When holes in BiMg2AlO6 (R3) is calculated with r2SCAN + spin-orbit coupling, the maximum PF/τ at 300 K is 21 ×10¹⁰ W/(m K² s), the maximum PF/τ at 600 K is 36 ×10¹⁰ W/(m K² s) and the maximum PF/τ at 900 K is 38 ×10¹⁰ W/(m K² s).
We ran HSE on Y6C2I7 (C2/m) and found that its calculated E_gap is 0.00 eV.
We ran HSE on orthorhombic magnesium silicon nitride and found that its calculated widest band gap in the vicinity of the Fermi level is 5.579 eV and its calculated E_gap (HOMO-LUMO) is 5.579 eV. Measurements on it find a band gap of 5.6 eV (X-ray emission and absorption).
When B2 ScRh (Pm-3m) is calculated with GGA-PBE, the formation energy per atom is -1.01 eV per atom. When it is measured, the formation enthalpy is -189 kJ/mol (powder, direct synthesis calorimetry).
When Y6Si2Bi (Immm) is calculated with r²SCAN, the Fermi-level DOS projected onto Y 4d orbitals (per eV per Y atom) is 0.72, the Fermi-level DOS projected onto Si 3p orbitals (per eV per Si atom) is 0.11, the Fermi-level DOS projected onto Bi 6s orbitals (per eV per Bi atom) is 0.009 and the Fermi-level DOS projected onto Bi 6p orbitals (per eV per Bi atom) is 0.076.
We ran r²SCAN on Y6Se2S3 (C2/m) and found that its volume per atom is 23.7 Å³ per atom.
When saltonseaite (K3NaMnCl6) is calculated with r2SCAN+U+rVV10, the Weiss constant θ is -2.3 K.
We ran SevenNet-l3i5 (machine-learned potential) on Ca2CdO3 (Immm) and found that its volume per atom is 14.8 Å³ per atom.